DFT results

Formula & Space group & Case & Theory & Theoretical band gap [eV] & experimental value \\
\hline
sodium barium tin sulfide Na$_2$BaSnS$_4$ & No. 122 & - & HSE06 & 2.88 & band gap 3.27 eV (tetragonal, single crystal) \\
ordered Mg$_{0.5}$Zn$_{0.5}$F$_2$ & No. 88 & - & HSE06 & 7.38 & - \\
cristobalite-like BPO$_4$ & - & under 16 GPa & HSE06@PBE & 9.91 & - \\
PbPoO3 & P41 & - & r²SCAN & 2.41 & - \\
WS2 & P63/mmc & +2% uniaxial strain along [11-20] & GW (G0W0 from PBE) & 1.33 & WS2 (P63/mmc): band gap 1.3 eV (single crystal, p-type) \\
silver cobalt germanide AgCo$_2$Ge & No. 225 & using the LiCo$_2$Ge cell parameters & LDA & 0.00 & - \\
ScCsP$_2$O$_7$ & No. 149 & - & DD-r2SCANH with spin-orbit coupling & 8.83 & - \\
strontium tin sulfide Sr$_2$SnS$_4$ & No. 40 & - & G0W0 with spin-orbit coupling & 4.17 & - \\
lithium beryllium antimonide LiBeSb & No. 216 & - & r²SCAN & 1.29 & - \\
Cs2SnI4Br2 & I4/mmm & - & HSE06 & 0.99 & Cs2SnI4Br2 (alloy, Fm-3m): optical gap 1.4 eV (film, UV-vis-NIR absorption edge) \\
CdZnS2 & P-4m2 & at 1 GPa & PBEsol & 1.41 & - \\
Lu-Hg compound LuHg & No. 221 & using the LuAu cell parameters & PBE & 0.00 & - \\
antifluorite Li$_2$Se & - & - & PBE & 2.98 & - \\
Ta-V compound Ta$_4$V$_3$ & No. 191 & - & r²SCAN & 0.00 & - \\
barium magnesium molybdenum nitride Ba$_2$MgMoN$_4$ & No. 152 & - & r²SCAN & 2.67 & - \\
ordered SiSe$_{0.5}$S$_{1.5}$ & No. 5 & - & PBE & 2.87 & - \\
aluminum oxide Al$_2$O$_3$ & No. 160 & - & vdW-DF & 4.19 & Al2O3 (α, R-3c): band gap 8.8 eV (300 K) \\
NaTiO$_5$P & No. 14 & - & HSE06 & 4.92 & - \\
tetragonal GeO$_2$ & - & (001) biaxial strain, ε = -2.4% & revPBE & 1.93 & unstrained GeO2 (rutile, P42/mnm): band gap 4.68 eV (10 K, optical absorption) \\
chalcopyrite CuInSe2 & I-42d & - & PBEsol & 0.00 & band gap 1.02 eV (chalcopyrite, approximate) \\
iron titanium tantalum oxide FeTiTaO$_6$ & No. 102 & - & PBE & 0.73 & - \\
ordered InTe$_{0.5}$Se$_{0.5}$ & - & slab cut parallel to the (110) plane, thickness ≈ 9 Å, indexed as {100} in the underlying cubic cell & HSE06 & 0.00 & - \\
thallium actinium telluride TlAcTe$_2$ & No. 160 & - & HSE06 & 1.90 & - \\
BaRaNH & No. 166 & - & r2SCAN+rVV10 & 1.51 & - \\